Calculated properties

crystal	space group	functional	bulk modulus B_0 [GPa]	experimental value
rock salt RbCl	Fm-3m	MS2	17	bulk modulus = 16.2 GPa (304 K)
hafnium nickel rhodium boride (Hf3Ni2Rh3B)	P-62m	DFT-r2SCAN	214	-
magnesium vanadium nitride (Mg2VN3)	Cmc21	DFT-r2SCAN	136	-
Ba2Mg6In3	P-62m	DFT-r2SCAN	32	-
NbAu4 intermetallic	I4/m	DFT-r2SCAN	174	-
niobium molybdenum silicide (NbMo2Si6)	C222	DFT-r2SCAN	207	-
NbCd3	Pm-3m	DFT-r2SCAN	105	-
Ca2LaCu4Ga2 intermetallic	C2/m	DFT-r2SCAN	66	-
rock salt LaN	Fm-3m	DFT-r2SCAN	131	bulk modulus = 135.5 GPa (powder, high-pressure XRD)
calcium palladium gold arsenide (Ca2Pd3AuAs4)	P-4m2	DFT-r2SCAN	98	-
SrYIrO6	P-31c	DFT-r2SCAN	84	-
V2CS	P63/mmc	DFT-r2SCAN	204	-
NaSb5O8	P-1	DFT-r2SCAN	24	-
SiS	Cmc21	r2SCAN+rVV10	31	-
iron vanadium oxide (FeVO3)	P21/c	r2SCAN+U	164	-
Hf2SnC MAX phase	P63/mmc	DFT (LDA)	158	bulk modulus = 169 GPa (211 MAX phase, hexagonal, powder, 300 K, high-pressure energy-dispersive XRD in DAC)